Computed values

* CoPtSi₂Sr₂ (P4̄m2): DFT-r2SCAN computed band gap 0.00 eV
* La2PAs (R-3m): DFT-HSE06 density of states within about 0.2 eV of the Fermi level 0.033 states/eV per atom
* BaPt (Cmcm): DFT-r2SCAN elastic constant (C44) 22.2 GPa, elastic constant (C55) 20.4 GPa, elastic constant (C66) 17.8 GPa
* MoPtRhRu (Pmmm): DFT-r2SCAN (remark: metallic, and in good metals electrons carry most of the heat) electronic thermal conductivity by Wiedemann Franz at 300 K 35 W/(m K), bulk over shear modulus 1.82, longitudinal sound speed 6.08 km/s, transverse sound speed 3.42 km/s, mean sound speed 3.81 km/s, Debye temperature 466 K, minimum lattice thermal conductivity 1.2 W/(m K)
* GaLi₃N₂ (Ia3̄): DFT-r2SCAN (remark: without LO-TO splitting) highest zone-center phonon frequency 760 cm⁻¹
* CrNpOS₂ (C2/m): DFT-r2SCAN bulk over shear modulus 1.76, longitudinal sound speed 5.15 km/s, transverse sound speed 2.93 km/s, mean sound speed 3.26 km/s, Debye temperature 380 K, minimum lattice thermal conductivity 0.94 W/(m K)
* CaGaAlSe4 (P4/nbm), at 600 K: r2SCAN+rVV10 lattice thermal conductivity 1.2 W/(m K), isotopically pure lattice thermal conductivity 1.3 W/(m K), lattice thermal conductivity in 100 nm grains 1.0 W/(m K), lattice thermal diffusivity 0.76 mm²/s, isochoric heat capacity 1.64 MJ/(m³ K), heat capacity weighted anharmonic linewidth percent of frequency 4.5
* GaHf₄Si₃ (Pmm2): DFT-r2SCAN permittivity at 633 nm (ε1) 3.9, permittivity at 633 nm (ε2) 19
* AuKP₂ (C2/c): r2SCAN + spin-orbit coupling valence spin splitting 0.00 meV, valence spin splitting coefficient α 0.00 eV Å, conduction spin splitting 0.00 meV, conduction spin splitting coefficient α 0.00 eV Å
* O₁₂P₄RbSm (C2/c): DFT-r2SCAN (remark: 4f levels left out) computed least direct gap slope with log volume -4.65 eV, hydrostatic bulk modulus 34.1 GPa
* Al₂Cs₂LuNaO₄₆Si₁₄V₈ (P1): r2SCAN+U+rVV10 density 3.31 g/cm³, energy above competing phases 54 meV/atom
* Al₃Si₂Tb₂(001) (C2/m), Si termination above Tb: DFT-r2SCAN work function 3.73 eV
* In₆Se₇ (P2₁/m): DFT-HSE06 computed least direct gap 0.42 eV [experiment: smallest direct gap 0.77 eV (300 K, microthermoreflectance)]
* Ni₂SbSn₂ (P2₁/m): DFT-r2SCAN reflectance (450 nm) 57 %, reflectance (550 nm) 61 %, reflectance (633 nm) 66 %, reflectance (650 nm) 66 %
* AgCd₂InS₄ (I4̄2m), Ag vacancy defect, at the allowed chemical potentials that minimize its formation energy: r2SCAN+rVV10 with HSE06 band edges formation energy with Fermi level at valence band top (charge +1) 1.65 eV, formation energy with Fermi level at valence band top (charge 0) 1.63 eV, formation energy with Fermi level at valence band top (charge -1) 1.73 eV
* WB₂/AlN(0001) stack: DFT-r2SCAN interface energy 1.59 J/m²
* diopside (CaMgO₆Si₂): DFT-r2SCAN volume 10.9 Å³ per atom [experiment: volume 10.96 Å³/atom (297 K, diffraction)]
* SbSe₄Sn₅ (I4/m): r2SCAN+rVV10 colour CIELAB (L*) 85, colour CIELAB (a*) -3, colour CIELAB (b*) 1, colour CIELAB (C*) 3
* Br₉Cs₃NaV₂ (C2/m): r2SCAN+U+rVV10 energy above hull 41 meV/atom, density 4.43 g/cm³
* In0.5625Ga0.4375As/InP on InP(001): HSE06 + spin-orbit coupling electron barrier from the first layer into the second 0.330 eV, hole barrier from the first layer into the second 0.453 eV, computed first layer's gap 0.601 eV, computed second layer's gap 1.384 eV
* V3Ni4Ga2 (P-3m1): DFT-r2SCAN mean Bader charge (V) 0.89 e, mean Bader charge (Ni) -0.63 e, mean Bader charge (Ga) -0.08 e
* AgBa₂Sn₂Zn (P6̄m2): DFT-r2SCAN bulk modulus 40 GPa
* CuNi₃Sc₄ (P4/mmm): DFT-r2SCAN elastic constant (C11) 170 GPa, elastic constant (C12) 89.2 GPa, elastic constant (C13) 75.4 GPa, elastic constant (C33) 180 GPa, elastic constant (C44) 48.8 GPa, elastic constant (C66) 49.9 GPa
* CoGaInO₄ (Imma), temperature: 600 K: r2SCAN+U cubic forces at classical thermal displacements percent of harmonic 24, four phonon percent of heat carrying phonons scattering 9, tunnelling percent of conductivity 5
* GeMnPu (P6₃/mmc): DFT-r2SCAN electrons per atom (filled shells, Pu 6d) 2.8, band centre from the Fermi level (filled shells, Pu 6d) -3.16 eV, electrons per atom (filled shells, Pu 5f) 5.4, band centre from the Fermi level (filled shells, Pu 5f) -1.39 eV, electrons per atom (filled shells, Mn 3d) 5.5, band centre from the Fermi level (filled shells, Mn 3d) -3.36 eV
* B₂Fe₄MnSi(101) (I4/mcm), B termination above Fe: DFT-r2SCAN work function 4.65 eV
* Hf2TiWNi2Si6 (Cm): DFT-PBEsol (remark: doubtful: the average over energy may be far from the value at the Fermi level itself, and can even change the other way) density of states within about 0.4 eV of the Fermi level 0.555 states/eV per atom
* O₇SbY₃ (Cmcm): DFT-r2SCAN energy above hull 0.0 meV/atom, cohesive energy 6.41 eV/atom, density 5.72 g/cm³, formation energy with spin-orbit coupling -3.244 eV/atom
* FrYPo2 (P63/mmc): r2SCAN+rVV10 energy above hull 0.0 meV/atom, density 7.17 g/cm³, formation energy with spin-orbit coupling -1.265 eV/atom
* Ta₃Au/Si(100) stack: r2SCAN with HSE06 band edges (remark: this method failed its lab check) electron barrier 0.27 eV, hole barrier 0.85 eV
* S₂Se₄VW₂ (P3m1): r2SCAN+rVV10 net magnetic moment 0.11 μB per atom
* CaHg₃ (P6₃/mmc): DFT-r2SCAN colour CIELAB (L*) 86, colour CIELAB (a*) -4, colour CIELAB (b*) -2, colour CIELAB (C*) 4